hexagonal GST in #164 / r2SCAN+rVV10 / shear modulus 26.3 GPa / Young's modulus 63.7 GPa / Poisson ratio 0.21 / density 6.34 g/cm³ / hydrostatic bulk modulus 35.1 GPa / universal anisotropy index 1.3; vs experiment: density 6.35 g/cm³ (trigonal, single crystal, X-ray density), bulk modulus 44 GPa (trigonal, Birch-Murnaghan fit)
Mg2Au3Zn in #123 / r2SCAN / shear modulus 31.2 GPa / Young's modulus 85.1 GPa / Poisson ratio 0.36 / density 11.6 g/cm³ / hydrostatic bulk modulus 104 GPa / universal anisotropy index 3.2
Ba3Ga2N4 in #52 / r2SCAN+U ΔSCF, scaled to measurement / estimated energy of Ce³⁺'s lowest 4f-5d absorption 2.31 eV
Y4GaInN6 in C2/m / r2SCAN / formation energy -1.29 eV per atom
BaDy2MnO5 in #62, at 300 K / r2SCAN+U / cubic forces at classical thermal displacements percent of harmonic 14 / four phonon percent of heat carrying phonons scattering 8 / tunnelling percent of conductivity 15
CrFe3 in Pmmn / MACE-MPA-0 (machine-learned potential) / lowest optical phonon at the zone centre (negative if imaginary) 85.39 cm⁻¹
Ag3BO3 in R-3c / r2SCAN / volume 13.6 Å³ per atom; vs experiment: volume 13.59 Å³/atom (diffraction)
K2MgSb in #129 / PBEsol / formation energy -0.41 eV per atom